Computed values

We ran PBE+rVV10L on sulfur replacing nitrogen (next to 6 Al) in cubic GaAl3N4 (space group Pm-3m, cubic) (site fraction 1/16) and found that its calculated maximum gap around the Fermi energy is 1.528 eV and its calculated energy gap between occupied and unoccupied states is 0.000 eV. In the lab, GaAl3N4 (alloy, P63mc) shows a band gap of 5.2 eV (film, doped, 295 K, photoluminescence).
When a neutral oxygen vacancy (site 3 of 6) in orthorhombic ZrHf3O8 (space group Pmm2, orthorhombic) (24-atom simulation cell) is calculated with HSE06@PBE, the calculated maximum gap around the Fermi energy is 3.517 eV and the calculated energy gap between occupied and unoccupied states is 2.098 eV.